Simulation summary

Compound; Symmetry; System; Theory; Remark; Result; observed
Zr2NiAs; P21/m; -; DFT (r2SCAN); -; volume 17.6 Å^3/atom; -
Te2SeSO8; No. 8; uniaxially strained by +0.5% along [010]; PET-OMat-S (machine-learned potential); -; volume 16.4 Å^3/atom; -
BaLaBS4; P21/m; -; DFT (r2SCAN); -; "number of 3p electrons per sulfur atom in filled states 4.8; band center ε_3p − E_VBM of occupied S states -2.11 eV"; -
MnBr2; No. 164; -; PBE0; -; formation energy -1.34 eV per atom; formation enthalpy -92.6 kcal/mol
Y2MgZn2; No. 65; -; DFT (r2SCAN); -; "nearest-neighbour Zn–Zn distance 2.60 Å; NN Mg–Zn separation 2.90 Å; NN Y–Zn separation 3.03 Å"; -
Ba2ZrTe2Se2; Pbam; temperature: 300; r2SCAN+rVV10; -; "max. principal κL (300 K, BTE, r2SCAN) 2.73 W m-1 K-1; direction-averaged phonon thermal conductivity of the isotopically pure crystal at 300 K from the Boltzmann transport equation with r2SCAN 2.03 W m-1 K-1; four-phonon scattering rate of heat-carrying phonons normalized to their total rate at 300 K (Boltzmann equation, r2SCAN functional) 7.2 %; phonon MFP at 50% of cumulative κL at 300 K from the Boltzmann transport equation with r2SCAN 22.4 nm; BTE-calculated LTC along the a axis at 300 K using r2SCAN 1.64 W m-1 K-1; κL along b at 300 K (r2SCAN, phonon BTE) 1.66 W m-1 K-1"; -
α-MoO3; Pnma; -; BLYP; "it relaxed far from the starting structure; without LO-TO splitting"; highest optical phonon frequency at Γ 1003 cm^-1; highest zone-centre phonon 996 cm⁻¹ (orthorhombic alpha, 300 K, micro-Raman)
NaCdSb; No. 62; -; r2SCAN+rVV10; -; "elastic tensor component C44 20.5 GPa; elastic tensor component C55 18.4 GPa; elastic tensor component C66 8.7 GPa"; -
brownmillerite-type Ca2MnAlO5; -; -; DFT-PBEsol; -; "current-weighted average electron MFP ⟨ℓ⟩ at 300 K 3.1 nm; net majority-spin polarisation of the electric current 100 %"; -
CsS2AtO8; No. 12; -; r2SCAN shifted to the HSE06 gap; -; "principal refractive index at 589 nm (axis close to the bc-plane normal) 1.55; refractive index nb at 589 nm 1.81; 589 nm refractive index for polarization 6° off the c-axis 1.84"; -
Zr(10-11) grown on NaN3(01-12); -; -; r2SCAN+rVV10; -; "minimum interfacial distance 1.99 Å; interface dipole barrier 1.30 eV"; -
La2Ir; No. 136; -; DFT (r2SCAN); -; "number of 5d electrons per lanthanum atom in filled states 2.0; lanthanum 5d band centre (filled states only, Fermi level at zero) -2.19 eV; number of 4f electrons per lanthanum atom in filled states 0.2; lanthanum 4f band centre (filled states only, Fermi level at zero) -2.39 eV; number of 5d electrons per iridium atom in filled states 8.0; iridium 5d band centre (filled states only, Fermi level at zero) -2.91 eV"; -
VO(AsO4); No. 62; -; DFT (r2SCAN); -; "dE_g/dP 7.4 meV/GPa; calculated derivative of the band gap with respect to ln V -0.25 eV; calculated volume deformation potential of the minimum direct band gap -0.30 eV; bulk modulus 34.2 GPa"; -
K3Ac(BO3)2; No. 164; -; DFT (r2SCAN); -; effective mass of electrons 0.52 m_0; -
HfMnGa; No. 194; -; DFT (r2SCAN); -; total magnetic moment per atom 0.00 Bohr magnetons per atom; -
SrCu2F6; C2/c; -; DFT (r2SCAN); -; "max. atomic moment 0.74 Bohr magnetons; μ0M 0.00 T; energy gain of the FM state over the most stable alternative spin configuration -38 meV per magnetic atom"; -